Simulation summary

triclinic ordered In0.5Ga1.5O3 (#2) | r2SCAN meta-GGA | vibrational entropy (50 K) 5.0 J/(mol K) | vibrational entropy (100 K) 21.0 J/(mol K) | vibrational entropy (200 K) 58.0 J/(mol K) | vibrational entropy (298 K) 91.5 J/(mol K) | vibrational entropy (600 K) 165.5 J/(mol K) | vibrational entropy (1000 K) 225.5 J/(mol K)
demicheleite-(I) (BiSI) (Pnma) | r2SCAN+rVV10 | vibrational entropy (50 K) 29.1 J/(mol K) | vibrational entropy (100 K) 61.5 J/(mol K) | vibrational entropy (200 K) 105.0 J/(mol K) | vibrational entropy (298 K) 132.9 J/(mol K) | vibrational entropy (600 K) 183.9 J/(mol K) | vibrational entropy (1000 K) 221.7 J/(mol K); vs experiment: standard entropy 138.8 J/(mol K) (powder, 298 K, EMF of concentration cells)
hexagonal MoNiP2 (#194) | r2SCAN meta-GGA | vibrational entropy (50 K) 3.6 J/(mol K) | vibrational entropy (100 K) 19.2 J/(mol K) | vibrational entropy (200 K) 58.4 J/(mol K) | vibrational entropy (298 K) 90.0 J/(mol K) | vibrational entropy (600 K) 154.4 J/(mol K) | vibrational entropy (1000 K) 204.0 J/(mol K)
cubic TiFeRhGa (#216) | r2SCAN meta-GGA | vibrational entropy (50 K) 4.0 J/(mol K) | vibrational entropy (100 K) 24.8 J/(mol K) | vibrational entropy (200 K) 71.6 J/(mol K) | vibrational entropy (298 K) 106.4 J/(mol K) | vibrational entropy (600 K) 172.8 J/(mol K) | vibrational entropy (1000 K) 223.2 J/(mol K)
monoclinic NiAu2(NH3)2(CN)4 (#15) | r2SCAN+rVV10 | vibrational entropy (50 K) 55 J/(mol K) | vibrational entropy (100 K) 131 J/(mol K) | vibrational entropy (200 K) 264 J/(mol K) | vibrational entropy (298 K) 369 J/(mol K) | vibrational entropy (600 K) 591 J/(mol K) | vibrational entropy (1000 K) 781 J/(mol K)
rhombohedral MgGa2Te4 (#166) | r2SCAN+rVV10 | vibrational entropy (50 K) 51.8 J/(mol K) | vibrational entropy (100 K) 122.5 J/(mol K) | vibrational entropy (200 K) 223.3 J/(mol K) | vibrational entropy (298 K) 288.4 J/(mol K) | vibrational entropy (600 K) 407.4 J/(mol K) | vibrational entropy (1000 K) 496.3 J/(mol K)
tetragonal BiF5 (#87) | r2SCAN+rVV10 | vibrational entropy (50 K) 22.8 J/(mol K) | vibrational entropy (100 K) 62.4 J/(mol K) | vibrational entropy (200 K) 126.6 J/(mol K) | vibrational entropy (298 K) 173.4 J/(mol K) | vibrational entropy (600 K) 268.2 J/(mol K) | vibrational entropy (1000 K) 342.6 J/(mol K)
monoclinic GdTa3O9 (#12) | r2SCAN meta-GGA | vibrational entropy (50 K) 18 J/(mol K) | vibrational entropy (100 K) 65 J/(mol K) | vibrational entropy (200 K) 166 J/(mol K) | vibrational entropy (298 K) 254 J/(mol K) | vibrational entropy (600 K) 446 J/(mol K) | vibrational entropy (1000 K) 603 J/(mol K)
tetragonal ErVO4 (#141) | r2SCAN meta-GGA | vibrational entropy (50 K) 7.8 J/(mol K) | vibrational entropy (100 K) 30.6 J/(mol K) | vibrational entropy (200 K) 79.8 J/(mol K) | vibrational entropy (298 K) 120.0 J/(mol K) | vibrational entropy (600 K) 207.6 J/(mol K) | vibrational entropy (1000 K) 279.0 J/(mol K)
rhombohedral Ba4Mn3ScO12 (#166) | r2SCAN+U | vibrational entropy (50 K) 36 J/(mol K) | vibrational entropy (100 K) 122 J/(mol K) | vibrational entropy (200 K) 298 J/(mol K) | vibrational entropy (298 K) 444 J/(mol K) | vibrational entropy (600 K) 752 J/(mol K) | vibrational entropy (1000 K) 998 J/(mol K)
cubic PdP2 (#205) | r2SCAN meta-GGA | vibrational entropy (50 K) 2.4 J/(mol K) | vibrational entropy (100 K) 12.9 J/(mol K) | vibrational entropy (200 K) 40.2 J/(mol K) | vibrational entropy (298 K) 63.3 J/(mol K) | vibrational entropy (600 K) 111.0 J/(mol K) | vibrational entropy (1000 K) 148.2 J/(mol K)
hexagonal TmCuSi (#194) | r2SCAN meta-GGA | vibrational entropy (50 K) 11.4 J/(mol K) | vibrational entropy (100 K) 35.7 J/(mol K) | vibrational entropy (200 K) 74.4 J/(mol K) | vibrational entropy (298 K) 101.1 J/(mol K) | vibrational entropy (600 K) 151.2 J/(mol K) | vibrational entropy (1000 K) 189.0 J/(mol K)
SiO2 (I-43m) | r2SCAN meta-GGA | vibrational entropy (50 K) 3.6 J/(mol K) | vibrational entropy (100 K) 11.1 J/(mol K) | vibrational entropy (200 K) 27.9 J/(mol K) | vibrational entropy (298 K) 43.2 J/(mol K) | vibrational entropy (600 K) 80.7 J/(mol K) | vibrational entropy (1000 K) 114.6 J/(mol K); vs experiment: SiO2 (β): standard entropy 10.06 cal/(mol K) (298 K)
monoclinic Al4SiO8 (#12) | r2SCAN meta-GGA | vibrational entropy (50 K) 1 J/(mol K) | vibrational entropy (100 K) 16 J/(mol K) | vibrational entropy (200 K) 74 J/(mol K) | vibrational entropy (298 K) 140 J/(mol K) | vibrational entropy (600 K) 312 J/(mol K) | vibrational entropy (1000 K) 464 J/(mol K)
orthorhombic YF3 | r2SCAN meta-GGA | vibrational entropy (50 K) 3.6 J/(mol K) | vibrational entropy (100 K) 19.2 J/(mol K) | vibrational entropy (200 K) 57.6 J/(mol K) | vibrational entropy (298 K) 89.2 J/(mol K) | vibrational entropy (600 K) 153.2 J/(mol K) | vibrational entropy (1000 K) 202.8 J/(mol K); vs experiment: standard entropy 88.7 J/(mol K) (298 K)
monoclinic LaAgTe2 (#14) | r2SCAN+rVV10 | vibrational entropy (50 K) 36.0 J/(mol K) | vibrational entropy (100 K) 85.6 J/(mol K) | vibrational entropy (200 K) 148.8 J/(mol K) | vibrational entropy (298 K) 187.6 J/(mol K) | vibrational entropy (600 K) 256.4 J/(mol K) | vibrational entropy (1000 K) 307.2 J/(mol K)
C15b CaMgNi4 | r2SCAN meta-GGA | vibrational entropy (50 K) 10.2 J/(mol K) | vibrational entropy (100 K) 48.6 J/(mol K) | vibrational entropy (200 K) 124.2 J/(mol K) | vibrational entropy (298 K) 178.2 J/(mol K) | vibrational entropy (600 K) 278.4 J/(mol K) | vibrational entropy (1000 K) 354.0 J/(mol K)
RbTbCdTe3 (Cmcm) | r2SCAN+rVV10 | vibrational entropy (50 K) 61.2 J/(mol K) | vibrational entropy (100 K) 138.0 J/(mol K) | vibrational entropy (200 K) 233.4 J/(mol K) | vibrational entropy (298 K) 291.0 J/(mol K) | vibrational entropy (600 K) 394.8 J/(mol K) | vibrational entropy (1000 K) 471.0 J/(mol K)
Sr2ScAlO5 (Cmc21) | r2SCAN meta-GGA | vibrational entropy (50 K) 9.9 J/(mol K) | vibrational entropy (100 K) 41.4 J/(mol K) | vibrational entropy (200 K) 114.3 J/(mol K) | vibrational entropy (298 K) 177.3 J/(mol K) | vibrational entropy (600 K) 313.2 J/(mol K) | vibrational entropy (1000 K) 423.0 J/(mol K)
MnSn2Te4 (C2/m) | r2SCAN+rVV10 | vibrational entropy (50 K) 66.5 J/(mol K) | vibrational entropy (100 K) 153.3 J/(mol K) | vibrational entropy (200 K) 263.9 J/(mol K) | vibrational entropy (298 K) 331.1 J/(mol K) | vibrational entropy (600 K) 452.2 J/(mol K) | vibrational entropy (1000 K) 541.1 J/(mol K)
alpha-B (R-3m) | r2SCAN meta-GGA | vibrational entropy (50 K) 0.0 J/(mol K) | vibrational entropy (100 K) 0.3 J/(mol K) | vibrational entropy (200 K) 2.2 J/(mol K) | vibrational entropy (298 K) 5.3 J/(mol K) | vibrational entropy (600 K) 16.1 J/(mol K) | vibrational entropy (1000 K) 27.0 J/(mol K); vs experiment: B (hexagonal): standard entropy 5.9 J/(mol K) (298 K)
trigonal Sr2Bi2Se5 (#164) | r2SCAN+rVV10 | vibrational entropy (50 K) 63.9 J/(mol K) | vibrational entropy (100 K) 165.6 J/(mol K) | vibrational entropy (200 K) 303.3 J/(mol K) | vibrational entropy (298 K) 388.8 J/(mol K) | vibrational entropy (600 K) 543.6 J/(mol K) | vibrational entropy (1000 K) 657.9 J/(mol K)
BaSr2O3 (P-3m1) | r2SCAN meta-GGA | vibrational entropy (50 K) 16.2 J/(mol K) | vibrational entropy (100 K) 56.4 J/(mol K) | vibrational entropy (200 K) 129.6 J/(mol K) | vibrational entropy (298 K) 181.8 J/(mol K) | vibrational entropy (600 K) 281.4 J/(mol K) | vibrational entropy (1000 K) 356.4 J/(mol K)
LiI (P63mc) | r2SCAN+rVV10 | vibrational entropy (50 K) 19.6 J/(mol K) | vibrational entropy (100 K) 37.2 J/(mol K) | vibrational entropy (200 K) 62.8 J/(mol K) | vibrational entropy (298 K) 80.6 J/(mol K) | vibrational entropy (600 K) 114.0 J/(mol K) | vibrational entropy (1000 K) 139.2 J/(mol K); vs experiment: LiI (Fm-3m): standard entropy 86.8 J/(mol K) (298.15 K, evaluated compilation)